First-principles data

crystal; space group; system; theory; atomic volume [Å^3/atom]; experiment
InGa3P2Sb2; P3m1; +1.5% biaxial strain in the (0001) plane; hybrid DFT (HSE06); 27; -
BaPt2Zn2; #139; at a pressure of 1 GPa; CHGNet 0.3.0 (machine-learned potential); 21; -
LaCoAl3Si; #51; -; DFT (r2SCAN); 18; -
C11H12FIN4O3; #1; at a pressure of 2 GPa; MACE-MPA-0+D3(BJ) (machine-learned potential); 10; C11H12FIN4O3 (P1) at ambient pressure: volume = 10.30 Å³/atom (293 K, diffraction)
KYbSiS4; #4; -; BLYP; 28; volume = 24.10 Å³/atom (298 K, diffraction)
ZrPd5Ga; #123; -; SevenNet-0 (machine-learned potential); 17; -
BaLu2ZnSe5; I4/mcm; -; DFT (PBEsol); 24; -
TiRu3Al2; P4/mmm; -; DFT (r2SCAN); 14; -
CDW phase of 1T-TiSe2; -; -; r2SCAN+rVV10; 22; TiSe2 (P-3m1): volume = 21.80 Å³/atom (diffraction)
Fr3K2AgSb2; R-3m; -; r2SCAN+rVV10; 42; -
Rb4Li2BiSb; #38; -; DFT (PBEsol); 39; -
Yb4Cu2Sn5; #59; -; DFT (r2SCAN); 24; volume = 24.60 Å³/atom (293 K, diffraction)
InTe2Se; #11; -; r2SCAN+rVV10; 30; -
La4IrAg3; P4/mmm; -; DFT (r2SCAN); 26; -
CoPtBr6; #148; -; DFT (r2SCAN); 25; -
ZnAlON; #29; -; HSE06+D3; 11; -
Ba3(PSe4)(PO4); #2; -; DFT (r2SCAN); 23; -
YC; #194; -; r2SCAN+SOC; 17; -
Heusler FeCo2Ge; Fm-3m; +1.2% uniaxial strain along [110]; DFT (PBEsol); 11; -
Ca6PtAg5; #65; -; DFT (r2SCAN); 24; -
Sr2BaPbS4; #10; -; DFT (r2SCAN); 29; -
Sn2TaSe4Te2; #12; -1% (001) biaxial strain; DFT (LDA); 25; -
BaLa2SnO6; #146; -; HSEsol+SOC; 16; -
Au2Bi2O2SSe; #99; -; SevenNet-l3i5+D3(BJ) (machine-learned potential); 18; -
Mg3Pd4Zn4; #139; -; DFT (r2SCAN); 15; -
Ru2NiCuAl2; P4mm; +1% uniaxial strain along [100]; MACE-MPA-0 (machine-learned potential); 13; -
Be3HgS2Se2; #42; -; PET-MAD-S 1.6 (machine-learned potential); 18; -
La2PtIn8; P4/mmm; -; DFT (r2SCAN); 25; -
CaF2-type NiSi2; -; +1.2% (111) biaxial strain; hybrid DFT (HSE06); 13; unstrained NiSi2 (Fm-3m): volume = 13.17 Å³/atom (diffraction)
Cd3ZnSe3Te; #8; -; hybrid DFT (HSE06); 29; -
Ba2Sr3In2; #12; -; DFT (r2SCAN); 45; -
Na2Ba6Si4O15; #14; -; DFT (r2SCAN); 15; -